Simulation summary

SCAN run on AlCuNiCo in No. 216, Sn_Al defect, 1 in 8 finished: near-Fermi-level density of states (DOS, window half-width ≈ 0.4 eV) = 0.722 states/eV per atom
GGA-PBEsol run on Cu4Li3 in C2/m finished: near-Fermi-level density of states (DOS, window half-width ≈ 0.4 eV) = 0.297 states/eV per atom
WC run on manganese telluride in No. 225 (remark: not the ground state) finished: near-Fermi-level density of states (DOS, window half-width ≈ 0.4 eV) = 0.852 states/eV per atom, spin polarisation near the Fermi level = -44.65 %, maximum atom-resolved spin moment = 3.990 Bohr magnetons; vs expt.: MnTe (P63/mmc): ordered moment 4.35 μB (single crystal, for Mn, single-crystal neutron diffraction at 90 K)
GGA-PBEsol run on Ti2TaSi3C6 in No. 156 finished: near-Fermi-level density of states (DOS, window half-width ≈ 0.4 eV) = 0.247 states/eV per atom
HSE run on In3NSb2 in No. 119, neutral V_N defect, 30-atom cell finished: near-Fermi-level density of states (DOS, window half-width ≈ 0.4 eV) = 0.239 states/eV per atom
HSE run on Rh3Ru11 in No. 156, Au_Ru defect (site 5 of 11), 3.03% Au finished: near-Fermi-level density of states (DOS, window half-width ≈ 0.4 eV) = 0.718 states/eV per atom
r²SCAN run on GaMnGe in No. 129, In_Mn defect, 1 in 8 finished: near-Fermi-level density of states (DOS, window half-width ≈ 0.4 eV) = 0.404 states/eV per atom, spin polarisation near the Fermi level = -23.65 %, net spin magnetisation per cell = 22.45 Bohr magnetons, maximum atom-resolved spin moment = 3.519 Bohr magnetons
r²SCAN run on CuTi3 in No. 223, neutral V_Ti defect, 32-atom cell finished: near-Fermi-level density of states (DOS, window half-width ≈ 0.4 eV) = 1.179 states/eV per atom